Values from experiment

Task: give the experimental result for MnSnRu2 (Fm-3m, Z = 4, powder).
Answer: volume of the conventional unit cell 240.3 Å³

Task: give the experimental result for NiPtF6 (LiSbF6 type, R-3, hexagonal axes, Z = 3, powder).
Answer: volume of the conventional unit cell 289.3 Å³

Task: give the experimental result for Ce2Pd2Pb (P4/mbm, 10 atoms per cell, diffraction).
Answer: volume of the conventional unit cell 242 Å³

Task: give the experimental result for BaVPO6 (P21/c, Z = 4, diffraction).
Answer: volume of the conventional unit cell 493.1 Å³

Task: give the experimental result for Po (R-3m, hexagonal axes, 3 atoms per cell, diffraction).
Answer: volume of the conventional unit cell 109.8 Å³

Q: What volume of the conventional unit cell has been measured for GaFe3N (Pm-3m, 5 atoms per cell, powder, X-ray diffraction)?
A: 54.76 Å³.

Task: give the experimental result for Ti (P6/mmm, 3 atoms per cell, polycrystal, X-ray diffraction).
Answer: volume of the conventional unit cell 52.47 Å³

Task: give the experimental result for NaSi6 (Cmcm, Z = 4).
Answer: volume of the conventional unit cell 529.9 Å³

Q: What volume of the conventional unit cell has been measured for Yb5CuSn3 (Ti5Ga4 type, P63/mcm, Z = 2)?
A: 446.3 Å³.

Q: What volume of the conventional unit cell has been measured for Mg2FeH6 (cubic, Fm-3m, 36 atoms per cell, powder, diffraction)?
A: 267.9 Å³.

Task: give the experimental result for Sc3TlC (Pm-3m, 5 atoms per cell, powder).
Answer: volume of the conventional unit cell 91.73 Å³

Q: What volume of the conventional unit cell has been measured for CoSi (cubic B20, P213, Z = 4, 300 K, powder x-ray diffraction)?
A: 87.66 Å³.

Q: What volume of the conventional unit cell has been measured for CuH5C3SBrN3 (P21/c, 56 atoms per cell, 100 K, diffraction)?
A: 701.2 Å³.

Q: What volume of the conventional unit cell has been measured for Ni5Hf (fcc, F-43m, Z = 4)?
A: 299.4 Å³.

Q: What volume of the conventional unit cell has been measured for Sc2Fe3Si (Mg2Cu3Si type, P63/mmc, Z = 2, X-ray diffraction)?
A: 172.3 Å³.

Q: What volume of the conventional unit cell has been measured for Ca3Al2Si3O12 (garnet, Ia-3d, Z = 8, 298 K, X-ray diffraction)?
A: 1664 Å³.

Task: give the experimental result for K2NaMnF6 (tetragonal distorted elpasolite, I4/mmm, 20 atoms per cell).
Answer: volume of the conventional unit cell 286.3 Å³

Task: give the experimental result for K2CeAg3Te4 (Pnma, 40 atoms per cell, diffraction).
Answer: volume of the conventional unit cell 1229 Å³

Q: What volume of the conventional unit cell has been measured for NaYbS2 (R-3m, hexagonal axes, 12 atoms per cell, 293 K, diffraction)?
A: 260.1 Å³.

Q: What volume of the conventional unit cell has been measured for CeCO3F (P-62c, 36 atoms per cell, diffraction)?
A: 434.6 Å³.

Q: What volume of the conventional unit cell has been measured for W (β, cubic, Pm-3n, 8 atoms per cell, possibly oxygen-stabilised)?
A: 127.7 Å³.

Task: give the experimental result for AlBMo (Cmcm, 12 atoms per cell, single crystal, 293 K, single-crystal diffraction).
Answer: volume of the conventional unit cell 137.8 Å³

Q: What volume of the conventional unit cell has been measured for Ni3H2Se3O10 (P-1, 36 atoms per cell, diffraction)?
A: 438.4 Å³.

Task: give the experimental result for Ag2BrNO3 (Pnma, 28 atoms per cell, diffraction).
Answer: volume of the conventional unit cell 450.5 Å³